Calculated properties

1. Ni5SiTe2 in I4/mmm, no. 139: r²SCAN+rVV10 nearest neighbours (Ni–Ni) 2.42 Å, nearest neighbours (Ni–Si) 2.42 Å, nearest neighbours (Ni–Te) 2.49 Å
2. Zn2AgMgY4 in R-3m, no. 166: r²SCAN plasma frequency 2.93 eV, rms Fermi velocity 3.42 ×10⁵ m/s, resistivity times mean free path 21.0 ×10⁻¹⁶ Ω m², lowest plasma frequency 2.84 eV, highest plasma frequency 3.11 eV, resistivity times mean free path along best axis 18.4 ×10⁻¹⁶ Ω m²
3. Rh2CrCa in P4/mmm, no. 123, external pressure of 6 GPa: GGA-PBEsol density of states within about 0.2 eV of the Fermi level 0.766 states/eV per atom, mean Fermi velocity 3.294 10⁵ m/s, spin polarisation near the Fermi level 33.01 %, largest spin moment on one atom 1.817 μB, magnetocrystalline anisotropy (positive for an easy axis) 0.067 meV/atom, magnetocrystalline anisotropy per volume (positive for an easy axis) 0.710 MJ/m³
4. hcp Y in P6_3/mmc, no. 194: vdW-DF-cx elastic constant C33 84.9 GPa, elastic constant C44 26.5 GPa; vs experimental value: C33 76.9 GPa (hcp, single crystal, 300 K), C44 24.31 GPa (hcp, single crystal, 300 K)
5. bustamite-type FeCaSi2O6: r²SCAN+U magnetisation 0.39 T
6. CuNiPtHf in Pmmm, no. 47: LDA calculated band gap 0.00 eV
7. AlGa2PAs2 in Imm2, no. 44: PBEsol+D3(BJ) calculated band gap 1.10 eV
8. langasite-type Ba3Zn3TeO14P2, conduction electrons: HSE06 + SOC Seebeck coefficient at 300 K (doping 1e+18 per cm³) -405 μV/K, Seebeck coefficient at 300 K (doping 1e+19 per cm³) -215 μV/K, Seebeck coefficient at 300 K (doping 1e+20 per cm³) -70 μV/K
9. Zr4NbAu3 in P4/mmm: r²SCAN states at the Fermi level 0.95 per eV per atom
10. Ga2Fe2S5 in P-3m1, no. 164: PBEsol+DMFT (remark: not the ground state) largest lasting moment of a d shell in the paramagnet 3.767 μB, largest instantaneous moment of a d shell 3.804 μB
11. K2NpZr2S6 in C2/m: r²SCAN+rVV10 magnetic moment 0.00 μB per atom
12. ZrTiPd2Si2 in R3m: SevenNet-0+D3(BJ) (machine-learned potential) formation energy -0.70 eV per atom
13. Fm-3m Na2S(111) on P21/m PbTi3O7(001): r²SCAN+rVV10 with HSE06 band edges valence offset (film less substrate) 0.869 eV, conduction offset (film less substrate) 1.17 eV
14. PbRa4F10 in R-3m, no. 166: r²SCAN shifted to the HSE06 gap refractive index at long wavelengths 1.59, electronic permittivity 2.51, refractive index at 589 nm 1.60, birefringence at long wavelengths 0.002, birefringence at 589 nm 0.003, Abbe number 62
15. Li2BaTb2Sc2Te6 in R-3m: r²SCAN volume 28.3 Å³ per atom
16. UAsS in P4/nmm, no. 129, neutral missing As atom (VAs), calculated in a cell of 24 atoms: LDA density of states within about 0.4 eV of the Fermi level 1.802 states/eV per atom, spin polarisation near the Fermi level 56.08 %, largest spin moment on one atom 1.704 μB
17. Mg3Ga2Cr12Se24 in I-4m2: r²SCAN band centre from the valence band top (filled shells, Se 4p) -2.86 eV
18. PdPt5Cu2 in I4/mmm: r²SCAN density 17.47 g/cm³, mean distance to the nearest neighbour 2.728 Å, lattice constant a 5.457 Å, lattice constant c 7.716 Å, mean distance from Pd to its 12 nearest neighbours 2.728 Å, mean distance from Pt to its 12 nearest neighbours 2.728 Å
19. YLiTe2 in I4_1/amd, no. 141: r²SCAN+D3(BJ)-ATM (remark: doubtful) mean electronic relative permittivity 7.820, long-wavelength refractive index (mean over directions) 2.796
20. Ba7Sb2Te4 in P1: r²SCAN+rVV10 magnetic moment 0.00 μB per atom
21. CuZr2Sc in I4/mmm, no. 139: r²SCAN states at the Fermi level per eV per atom of its element (Sc 3d) 0.80, states at the Fermi level per eV per atom of its element (Zr 4d) 1.19, states at the Fermi level per eV per atom of its element (Cu 3d) 0.12
22. KCeCu2P2 in P-3m1: r²SCAN electrons per atom (filled shells, K 3p) 6.0, band centre from the Fermi level (filled shells, K 3p) -14.95 eV, electrons per atom (filled shells, Ce 5d) 2.2, electrons per atom (filled shells, Ce 4f) 1.1, band centre from the Fermi level (filled shells, Ce 4f) -0.40 eV, electrons per atom (filled shells, Cu 3d) 9.7
23. Ag4Mg3 in R-3, no. 148: r²SCAN density 6.70 g/cm³, energy above competing phases 12 meV/atom, cohesive energy 2.55 eV/atom, states at Fermi level 0.26 per eV per atom
24. Ga2ZnPdIr2Zr3 in Amm2, no. 38: r²SCAN elastic constant (C44) 69.9 GPa, elastic constant (C55) 88.5 GPa, elastic constant (C66) 85.1 GPa
25. PbEu2 in Pnma, no. 62: r²SCAN log moment slope with log volume -0.03, hydrostatic bulk modulus 19.5 GPa
26. K4Na2Hg3PbSn2 in Cmcm: HSE06 with spin-orbit coupling calculated band gap 0.46 eV
27. ordered GeTe0.75Se0.25 in R3m, no. 160: r²SCAN + SOC r2SCAN gap with the coupling 0.28 eV
28. ZrSiO4 in I41/amd: HSE calculated band gap 6.49 eV; vs experimental value: band gap 7.1 eV (estimate from synchrotron-excited luminescence spectra)
29. Au3Cu2 in Immm, no. 71: r²SCAN states at Fermi level with spin-orbit coupling 0.28 per eV per atom
30. ordered Rb0.4K0.6F in C2/m, no. 12: HSE calculated least direct gap 7.56 eV, calculated band gap with spin-orbit coupling 7.56 eV
31. Cu3YBa4O9 in Pm-3n, no. 223: r²SCAN electrons per atom (filled shells, O 2p) 5.2, band centre from the Fermi level (filled shells, O 2p) -2.71 eV
32. Cu2CdSiSe4 in I-42m: r²SCAN + SOC (remark: The undoped crystal's own electrons and holes change the coefficient by 10 μV/K or more up to 10¹⁹ per cm³ at 900 K, and the second set's often at heavier doping and lower temperature too. Those values hang on the gap, and on giving electrons and holes the same relaxation time. r2SCAN usually makes a gap too narrow. HSE06 gives these bands a gap of 1.45 eV) undoped Seebeck coefficient with scattering by density of states (600 K) -570 μV/K, undoped Seebeck coefficient with scattering by density of states (900 K) -359 μV/K